First-principles data

When a (110) slab of orthorhombic CaRh$_{2}$Si (Pnma) is calculated with r2SCAN meta-GGA, the vacuum work function is 3.66 eV.
We ran r2SCAN meta-GGA on V$_{\mathrm{O}}^{×}$ in tetragonal Sr$_{2}$SnO$_{4}$ (strontium orthostannate) (P4$_{2}$/ncm) (4a site (0.75, 0.25, 0), O-rich conditions) and found that its unrelaxed defect formation energy is 5.13 eV and its change in total magnetic moment is 0.0 Bohr magnetons.
When PuInNa<sub>2</sub>I<sub>6</sub> (R3, #146) is calculated with r²SCAN+rVV10 shifted to the HSE06 gap, the computed absorption edge offset above E$_{g}$ is 0.06 eV, the E$_{onset}$ (direct absorption, α = 10/μm) is 4.09 eV, the direct contribution to the absorption coefficient at 589 nm is 0.00 per μm and the ideal PCE at 0.5 μm absorber thickness (direct transitions only) is 15.2 %.
We ran r²SCAN+U on triclinic Ni$_{2}$Co$_{3}$O$_{8}$ (P$\bar{1}$) and found that its Pugh's ratio B/G is 1.86, its v$_{l}$ is 7.12 km/s, its shear wave velocity is 3.98 km/s, its average sound velocity is 4.43 km/s, its θ$_{Debye}$ is 625 K and its glass limit of κ$_{lat}$ is 1.9 W m⁻¹ K⁻¹.
When orthorhombic Sb$_{2}$Se$_{3}$(100) covered by cubic BaSnO$_{3}$(110) is calculated with r²SCAN+rVV10 with HSE06 band edges, the valence band lineup (BaSnO$_{3}$ measured from Sb$_{2}$Se$_{3}$) is -2.23 eV and the conduction band lineup (BaSnO$_{3}$ measured from Sb$_{2}$Se$_{3}$) is -0.99 eV.
We ran r2SCAN meta-GGA on C8H9N3O2Se2 (P-1) (remark: doubtful: it includes the strain energy of another functional's geometry) and found that its enthalpy of formation is -0.04 eV per atom.
When orthorhombic Mn$_{3}$ReAl$_{2}$ (Amm2) is calculated with MACE-MPA-0 (machine-learned potential), the enthalpy of formation is -0.26 eV per atom.
We ran r2SCAN meta-GGA on tetragonal Y$_{4}$GeSe$_{3}$ (I4/mmm) and found that its Y 4d PDOS per atom integrated over occupied states is 2.1, its Ge 4s PDOS per atom integrated over occupied states is 1.3, its occupied Ge 4s band center relative to the Fermi level is -8.73 eV, its Ge 4p PDOS per atom integrated over occupied states is 3.3, its occupied Ge 4p band center relative to the Fermi level is -2.22 eV and its Se 4p PDOS per atom integrated over occupied states is 4.6.
When H$_{\mathrm{i}}$ in triclinic RbSbS$_{2}$ (P$\bar{1}$) is calculated with r²SCAN+rVV10 with HSE06 band edges, the zero-phonon line energy E$_{ZPL}$ for capture of an electron by the defect with charge 0 is 1.36 eV and the structural relaxation energy after a defect of charge 0 captures an electron is 1.14 eV.
When cubic GdYbCd$_{2}$ (Fm$\bar{3}$m) is calculated with r2SCAN meta-GGA, the mean atomic volume is 26.5 A^3/atom.
We ran r²SCAN with HSE06 band edges on Se$_{\mathrm{S}}$ in rhombohedral ordered ZnSe$_{0.75}$S$_{0.25}$ (R3m) (at the chemical potential limit most favorable to the defect) (remark: Its formation energy is below zero at every Fermi level, so either the crystal takes up this defect in bulk, or a competing phase that would limit it isn't listed) and found that its formation energy with the Fermi level at midgap is -0.13 eV.
We ran r²SCAN+rVV10 and r²SCAN on monoclinic LaAgGeTe$_{3}$ (P2$_{1}$/m) and found that its α$_{h}$ is 0.869, its E$_{bind}$ of the hole polaron is 16 meV, its polaron mass for holes is 0.50 m₀ and its mean polar LO phonon energy is 18 meV.
We ran HSE06 hybrid DFT on a (100) slab of orthorhombic GdInO$_{3}$ (gadolinium indate) (Pnma) (8.8-Å-thick slab) and found that its valence band maximum below the vacuum level is 6.60 eV.
We ran r²SCAN+rVV10 on orthorhombic PtVSe5 (Cmcm) and found that its ρλ product along the least favorable axis is 476 ×10⁻¹⁶ Ω m².
When Fm-3m KBr(100) on I4/mmm Li2CN2(101) is calculated with r²SCAN+rVV10 with HSE06 band edges, the valence band lineup (KBr measured from Li$_{2}$CN$_{2}$) is -1.48 eV and the conduction band lineup (KBr measured from Li$_{2}$CN$_{2}$) is -0.878 eV.
We ran SG4 on orthorhombic TiIr$_{2}$ (Cmmm) and found that its mean atomic volume is 14.3 A^3/atom.
When rhombohedral CsFe(SeO$_{3}$)(SeO$_{4}$) (R32) is calculated with HSE06 hybrid DFT, the computed direct gap E$_{g}$^dir is 3.66 eV.
When monoclinic KOH (potassium hydroxide) (P2$_{1}$/c) is calculated with r2SCAN meta-GGA, the a-axis length is 5.612 Å, the b is 3.974 Å, the c-axis length is 7.856 Å and the β angle is 110.87 °. Measurements on it find a = 5.947 Å (77 K, neutron powder diffraction, on the paper's own axes).
When Sr2TaPt7P3 (I-4m2) is calculated with r2SCAN meta-GGA (remark: metallic, and in good metals electrons carry most of the heat), the Pugh's ratio B/G is 3.54, the v$_{l}$ is 4.04 km/s, the shear wave velocity is 1.83 km/s, the average sound velocity is 2.06 km/s, the θ$_{Debye}$ is 236 K and the glass limit of κ$_{lat}$ is 0.63 W m⁻¹ K⁻¹.
When a (110) slab of monoclinic K$_{2}$Se$_{5}$ (potassium pentaselenide) (C2/m) (12.3-Å-thick slab) is calculated with HSE12s (remark: doubtful: it includes the strain energy of another functional's geometry), the surface energy per unit area is 0.10 J/m².
When La3Au5Si2 (P-6m2) (no spin) is calculated with r2SCAN meta-GGA, the enthalpy of formation is -0.77 eV per atom.
When low kalsilite (KAlSiO$_{4}$) is calculated with r2SCAN meta-GGA, the shear modulus μ is 32 GPa and the Young's modulus is 82 GPa.
When brannerite-type ZnV2O6 (C2/m) is calculated with r2SCAN meta-GGA, the formation energy relative to the convex hull is 5 meV atom⁻¹, the crystal binding energy relative to isolated atoms is 5.43 eV per atom and the ρ$_{calc}$ is 4.36 g cm⁻³. Experimentally, ZnV2O6 (C2) has a density of 4.38 g/cm³ (single crystal, X-ray density).
When monoclinic K$_{3}$Mo$_{10}$O$_{30}$ (C2/m) is calculated with rVV10, the P-wave velocity is 4.95 km/s, the shear-wave speed is 2.93 km/s and the θ$_{Debye}$ is 369 K. Measurements on K0.30MoO3 (alloy, C2/m) find a Debye temperature of 320 K (calorimetric, low-temperature specific heat).
When MoP2 (C2/m) is calculated with r2SCAN meta-GGA, the a-axis length is 8.478 Å, the b is 3.170 Å, the c-axis length is 7.491 Å, the ρ$_{calc}$ is 5.970 g cm⁻³, the average nearest-neighbor distance is 2.391 Å and the conventional unit cell angle β is 119.2 °. As measured, it has c = 7.472 Å (X-ray diffraction, on the paper's own axes).
When crystalline Ti3Mo on amorphous Al2O3 with 2 O/nm² between them is calculated with r²SCAN with HSE06 band edges (remark: a learned potential made the glass; doubtful), the p-type SBH is 4.531 eV.
When cubic Y$_{4}$O (Pm$\bar{3}$m) is calculated with DFT-LDA, the minimum optical phonon frequency ω$_{min}$ at the Γ point (imaginary modes negative) is 146.1 1/cm.
We ran r2SCAN meta-GGA on hexagonal Sr$_{2}$Zn$_{6}$Si$_{3}$ (P$\bar{6}$2m) and found that its shear modulus μ is 49.3 GPa, its Young's modulus is 119 GPa, its Poisson's ratio (μ) is 0.21, its ρ$_{calc}$ is 5.13 g cm⁻³, its bulk modulus of elasticity is 67.8 GPa and its A^U is 0.12.
When the (010) surface of TeSO4 (Ima2) (12.3 Å film) is calculated with HSE06 hybrid DFT, the computed E$_{g}$^dir is 4.628 eV.
We ran r2SCAN meta-GGA on V$_{\mathrm{Ho}}^{×}$ in orthorhombic Ho$_{2}$ReC$_{2}$ (Pnma) (4c position, (x, y, z) = (0.03, 0.25, 0.22), holmium-rich environment) and found that its energy of formation is 4.61 eV.
When Y2Ru2Sn (C2/c) is calculated with r2SCAN meta-GGA, the Y 4d projected DOS at the Fermi level (states/eV per Y atom) is 0.22, the Ru 4d projected DOS at the Fermi level (states/eV per Ru atom) is 0.25, the Sn 5s projected DOS at the Fermi level (states/eV per Sn atom) is 0.023 and the Sn 5p projected DOS at the Fermi level (states/eV per Sn atom) is 0.19.
We ran PET-OMAD-S (machine-learned potential) on Ga3N2As (P3m1) (remark: without LO-TO splitting) and found that its highest Γ-point phonon frequency is 609 1/cm.